Computed values

According to r2SCAN, Sc5Co2Sb in I4/mcm has a plasma frequency of 1.78 eV, a Fermi-surface rms average of v_F of 1.86 ×10⁵ m/s, a λ × ρ_0 of 31.7 ×10⁻¹⁶ Ω m², a lowest free-carrier plasma energy of 1.62 eV, a Drude plasma energy (maximum over directions) of 1.85 eV and a product of bulk resistivity and mean free path (ρ_0λ) along the optimal axis of 29.2 ×10⁻¹⁶ Ω m².
According to r2SCAN, Cd3WN4 in I-42m, tetragonal has a conduction-band effective mass of 0.70 m_0.
Measurements on unstrained AuCl3 (P21/c) find a volume of 26.81 Å³/atom (diffraction). According to r2SCAN+D3(BJ), auric chloride in P21/c, monoclinic (+1% biaxial strain in the (001) plane) has an atomic volume of 26.1 Å³/atom.
At the r2SCAN+rVV10 level, barium perrhenate in P-3m1, trigonal shows a theoretical min. direct gap (incl. SOC) of 4.36 eV.
According to r2SCAN+rVV10, C16H22N10O10 in P-1, triclinic has a single-crystal elastic constant C44 of 12.8 GPa, a single-crystal elastic constant C55 of 4.9 GPa, a single-crystal elastic constant C66 of 2.3 GPa, a single-crystal elastic constant C14 of -0.4 GPa, a single-crystal elastic constant C15 of -1.4 GPa and a single-crystal elastic constant C16 of -0.8 GPa.
At the HSE06 level, interstitial H (H_i) in trigonal trimagnesium diantimonide shows a (+/−) charge transition level above the VBM of 0.22 eV and a (+/−) charge transition level below the CBM of 0.40 eV.
At the r2SCAN level, Be2Si3O8 in C2, monoclinic shows an atomic volume of 11.7 Å³/atom.
According to r2SCAN+U, Ce2SiO4Te in Pbcm, orthorhombic has an average vibrational frequency of the cerium atoms of 119 cm⁻¹, an average vibrational frequency of the silicon atoms of 570 cm⁻¹, an average vibrational frequency of the oxygen atoms of 452 cm⁻¹ and an average vibrational frequency of the tellurium atoms of 102 cm⁻¹.
According to r2SCAN+rVV10, CaAgBi in P63mc, hexagonal (at 300 K) has a median mean free path of heat carriers of 21 nm, a median v_g (heat carriers) of 1.6 km/s and a median relaxation time τ of the heat carriers of 12 ps.
According to r2SCAN, ZnMoO4 in C2/m has a magnetic moment per atom of 0.00 μ_B/atom.
At the r2SCAN level, CaMgNi2Ge2 in P-3m1, trigonal shows an imaginary part of the interband dielectric function at 0.5 eV of 34, an imaginary part of the interband dielectric function at 0.75 eV of 34, an imaginary part of the interband dielectric function at 1 eV of 19, an imaginary part of the interband dielectric function at 1.25 eV of 14, an imaginary part of the interband dielectric function at 1.5 eV of 14 and an imaginary part of the interband dielectric function at 2 eV of 11.
At the MACE-MPA-0 (machine-learned potential) level, calcium pyroniobate in C2/m, monoclinic shows a B_0 of 76 GPa.